With r2SCAN meta-GGA, we obtain for ScPt5 (space group P-62m) an Im ε_inter at ħω = 3 eV of 17 and an Im ε_inter at ħω = 5 eV of 9.9.

With r2SCAN meta-GGA, we obtain for In2PdLaSi (space group I4mm) (shear strain of +3.6% between the [001] and [100] directions) a mean nearest-neighbour (NN) spacing of 2.652 Å, a shortest Si–neighbor distance in the first coordination shell of 2.321 Å and a distance from silicon to the furthest atom in its first coordination sphere of 2.321 Å.

Calculations on PtCoS4 (space group P2/m) with r2SCAN+rVV10 yield a cell volume per atom of 16.3 A^3/atom.

With DFT-LDA, we obtain for Rh3Co3V2 (space group R-3m) (superlattice, 1/1 stacking) a density of states within about 0.4 eV of the Fermi energy of 0.956 states/eV per atom.

Calculations on conduction-band electrons in delta-AlO3H3 with r2SCAN+SOC yield a Seebeck coefficient α for a doping density of 1e+18/cm³ at 900 K of -529 μV/K, a Seebeck coefficient α for a doping density of 1e+19/cm³ at 900 K of -332 μV/K and a Seebeck coefficient α for a doping density of 1e+20/cm³ at 900 K of -151 μV/K.

With r2SCAN+rVV10, we obtain for a neutral vacancy on the Ba sublattice (VBa) in AlInBaTe4 (space group P4/nbm) (Ba-rich regime) an energy of formation of 6.80 eV.

With r2SCAN meta-GGA, we obtain for Sc5Au6Al (space group Immm) a plasma frequency ω_p of 3.57 eV, a v_F,rms of 4.15 ×10⁵ m/s, a product of electrical resistivity ρ and carrier mean free path λ of 17.6 ×10⁻¹⁶ Ω m², a lowest Drude plasma frequency of 2.97 eV, a largest intraband plasma frequency of 4.44 eV and a ρλ product along the best axis of 11.3 ×10⁻¹⁶ Ω m².

With r2SCAN+rVV10 with HSE06 band edges, we obtain for P42/mnm ZnF2(100) on Cmce Ba5Sb4(100), fit 2 a valence band offset of the film with respect to the substrate of -4.98 eV and a conduction band offset of the film with respect to the substrate of 0.457 eV.

With r2SCAN meta-GGA, we obtain for GaNi2Fe (space group P4/mmm) a computed band gap of 0.00 eV.

With DFT (PBEsol), we obtain for NiPdZn2 (space group P4/mmm) a cell volume per atom of 12.7 A^3/atom.

With the study of adsorption in HSE06+D4 (starting from r2SCAN+rVV10's structures), we obtain for a (100) slab of rock-salt PbTe (space group Fm-3m) (remark: at this coverage) an adsorption energy of hydrogen from HSE06 with the D4 dispersion correction of 1.48 eV.

With r2SCAN meta-GGA, we obtain for Ga3Ti2Zr3 (space group P63/mcm) an unscreened free-carrier plasma energy ħω_p of 2.12 eV, a lowest bare plasma energy over all polarisations of 1.83 eV, a lowest plasmon excitation energy of 16.29 eV, an absorptance averaged over the solar spectrum in the opaque limit of 46 %, a visible light transmission (VLT) through a 10 nm film of 23 % and a hyperbolic window width of 0.00 eV.

With r2SCAN meta-GGA, we obtain for NiLuGe2 (space group Immm) a D(E_F) of 0.34 per eV per atom.

With r2SCAN+rVV10, we obtain for AlAsO4 (space group I41md) a cell volume per atom of 8.9 A^3/atom. Experiment gives AlAsO4 (P3121) a volume of 13.63 Å³/atom (293 K, diffraction).

Calculations on ordered AlP0.5As0.5 (space group Pmn21) (uniaxial strain ∥ [010]: +2.4%, transverse dimensions constant) with vdW-DF-cx yield a direction-averaged hole mass m_h (harmonic mean) of 0.378 m_0.

With r2SCAN meta-GGA, we obtain for AuBaO2 (space group C2/m) a net spin moment of 0.00 μB/atom.

With r2SCAN meta-GGA, we obtain for PbY4PTe2 (space group Imma) a cell volume per atom of 28.3 A^3/atom.

Calculations on EuBa2Te3 (space group P-3m1) with r2SCAN+rVV10 yield a distance between the nearest europium and tellurium atoms of 3.32 Å and a distance between the nearest barium and tellurium atoms of 3.48 Å.

With r2SCAN+rVV10, we obtain for MnCoTe2 (space group P-4m2) a mean Bader atomic volume of cobalt of 14.9 Å³, a mean Bader atomic volume of manganese of 13.5 Å³ and a mean Bader atomic volume of tellurium of 36.5 Å³.

Calculations on orthorhombic Pr2SiO4Te with r2SCAN meta-GGA yield a modulus of rigidity (G) of 54.4 GPa, an elastic modulus of 141 GPa, a ν of 0.29, a density of 6.34 g/cm3, a bulk modulus B of 113 GPa and a universal anisotropic index of 0.09. In experiments on Pr2SiO4Te (α, orthorhombic), the density is 6.449 g/cm³ (single crystal, calculated from X-ray cell).

With MACE-MPA-0+D3(BJ) (machine-learned potential), we obtain for SrOCl (space group C2/m) a lowest optical-branch frequency at the BZ center (negative for an imaginary mode) of 97.37 cm⁻¹.

Calculations on a (112) slab of InPd5P (space group P4/mmm) with r2SCAN meta-GGA yield a WF of 4.74 eV.

With r2SCAN meta-GGA, we obtain for Al2GaTa (space group I4/mmm) an unscreened free-carrier plasma energy ħω_p of 2.28 eV, a lowest bare plasma energy over all polarisations of 2.02 eV, a lowest plasmon excitation energy of 18.07 eV, an absorptance averaged over the solar spectrum in the opaque limit of 49 %, a visible light transmission (VLT) through a 10 nm film of 13 % and a hyperbolic window width of 0.00 eV.

Calculations on Zn4GaAl (space group Pmmm) with r2SCAN meta-GGA yield an unscreened free-carrier plasma energy ħω_p of 10.73 eV, a lowest bare plasma energy over all polarisations of 10.29 eV, a lowest plasmon excitation energy of 13.43 eV, a −Re(ε)/Im(ε) at a wavelength of 633 nm of 1.5, an absorptance averaged over the solar spectrum in the opaque limit of 11 % and a visible light transmission (VLT) through a 10 nm film of 13 %.